DFT results

* FeCuZn4 (space group C2/m): r2SCAN net moment 0.00 μB per atom
* orthorhombic IrSbTe (space group Pmn2₁, orthorhombic): r²SCAN+rVV10 net moment 0.00 μB per atom
* orthorhombic MgZnTe₂ (space group Pna2₁, orthorhombic): HSE06 net moment 0.00 μB per atom
* cubic CoZr₆Cl₁₅ (space group Im-3m, cubic): r²SCAN+rVV10 net moment 0.00 μB per atom
* monoclinic KCuInCl₆ (space group C2, monoclinic): r²SCAN+rVV10 net moment 0.11 μB per atom
* cubic FeCo₂Ga (space group Fm-3m, cubic): PBEsol+SOC net moment 1.24 μB per atom [experiment: saturation moment per atom 1.292 μB]
* monoclinic Cu₂NiGeS₄ (space group C2, monoclinic): r2SCAN net moment 0.00 μB per atom
* hexagonal Pt₂B (space group P6₃/mmc, hexagonal): r2SCAN net moment 0.00 μB per atom
* hexagonal KNaMo₂O₄ (space group P6₃/mmc, hexagonal): r²SCAN+U net moment 0.00 μB per atom
* CsCl-type MnHg (space group Pm-3m, cubic): revTPSS net moment 0.00 μB per atom
* Rb2AgBr2Cl2 (space group Pmm2): r²SCAN+rVV10 net moment 0.00 μB per atom
* cubic RuNiCoGa (space group F-43m, cubic): r²SCAN-L net moment 0.66 μB per atom